Computed values

orthorhombic Br2 Cl2 Cs2 F2 Ge1 [Fmmm, No. 69] was studied in r²SCAN (remark: doubtful), where its hole effective mass (harmonic mean over directions) equals 1.364 mₑ. Within r²SCAN, YScPt4Al2 [P-6m2] is found to have a unit cell dimension a of 4.274 Å and a lattice constant c of 9.000 Å. HfTiMo [Amm2] was studied in r²SCAN, where its DOS at E$_{F}$ with SOC equals 1.19 per eV per atom. Within r²SCAN, La3GaO6 [Cmc21] is found to have a root-mean-square displacement of La along one axis at 0 K of 0.033 Å, a root-mean-square displacement of Ga along one axis at 0 K of 0.038 Å and a root-mean-square displacement of O along one axis at 0 K of 0.059 Å. Experiment gives CuGaS1.5Se0.5 (alloy, I-42d) a band gap of 2.29 eV (experimental value quoted from Samanta). monoclinic Cu2 Ga2 S3 Se1 [C2, No. 5] was studied in HSE, where its theoretical band gap E$_{g}$ equals 1.94 eV. LaTa4Ge2 [Cmmm] was studied in r²SCAN, where its minimum Ge–Ge interatomic distance equals 2.61 Å, its shortest Ta–Ge distance equals 2.64 Å and its shortest La–Ge distance equals 3.17 Å. orthorhombic Ga1 In5 Zr6 [Immm, No. 71] was studied in r²SCAN, where its worst-axis ρ$_{0λ}$ equals 21.6 ×10⁻¹⁶ Ω m². C15 ZrCo$_{2}$ was studied in r²SCAN, where its density of states within about 0.2 eV of the Fermi energy equals 1.209 states/eV per atom, its Drude ħω_p (rms average over x, y and z) equals 3.882 eV and its directionally averaged resistivity–mean free path product equals 8.505 10⁻¹⁶ Ω m². Within r²SCAN+rVV10, triclinic C$_{15}$H$_{13}$ClO$_{5}$ [P$\bar{1}$, No. 2] is found to have an E$_{hull}$ of 255 meV per atom, a cohesive energy (E$_{coh}$) of 5.04 eV atom⁻¹ and a crystallographic density D$_{x}$ of 1.56 g cm⁻³. Within r²SCAN, orthorhombic Ni2 Pr2 Sn1 [Immm, No. 71] is found to have a worst-axis ρ$_{0λ}$ of 21.9 ×10⁻¹⁶ Ω m². monoclinic Eu1 Ge1 Ni1 [P2$_{1}$/c, No. 14] was studied in r²SCAN, where its 11 component of the elastic stiffness tensor in Voigt notation equals 101 GPa, its 12 component of the elastic stiffness tensor in Voigt notation equals 32.3 GPa, its 13 component of the elastic stiffness tensor in Voigt notation equals 42.9 GPa, its 22 component of the elastic stiffness tensor in Voigt notation equals 93.6 GPa, its 23 component of the elastic stiffness tensor in Voigt notation equals 56.4 GPa and its 33 component of the elastic stiffness tensor in Voigt notation equals 106 GPa. Within r²SCAN, monoclinic F6 Rb3 Rh1 [C2/m, No. 12] is found to have a number of electrons in occupied 4p states per Rb atom of 6.0, a rubidium 4p band centre (filled states only, valence band top at zero) of -9.80 eV, a number of electrons in occupied 4d states per Rh atom of 7.1, a rhodium 4d band centre (filled states only, valence band top at zero) of -1.74 eV, a number of electrons in occupied 2p states per F atom of 5.7 and a fluorine 2p band centre (filled states only, valence band top at zero) of -3.98 eV. Within HSE, orthorhombic Ca1 F11 Nb2 [Ibam, No. 72] is found to have a max. abs. magnetic moment per Nb atom (within atomic spheres) of 0.24 Bohr magnetons. Li9CrN5 [P-1] was studied in r²SCAN shifted to the HSE06 gap, where its theoretical absorption onset energy minus bandgap equals 0.05 eV, its photon energy at which the direct absorption coefficient reaches 10 μm⁻¹ equals 2.48 eV, its α$_{direct}$ at λ = 589 nm equals 0.00 per μm and its theoretical maximum power conversion efficiency of a 0.5 μm thick solar cell from direct absorption equals 16.1 %. Fm-3m BaO(100) on F-43m GaAs(110) was studied in r²SCAN+rVV10 with HSE06 band edges, where its valence band offset of BaO with respect to GaAs equals 0.381 eV and its conduction band offset of BaO with respect to GaAs equals 2.30 eV. Within r²SCAN, tetragonal Ni1 Rh1 Ti2 [P4/mmm, No. 123] is found to have a heat of formation of -0.57 eV atom⁻¹.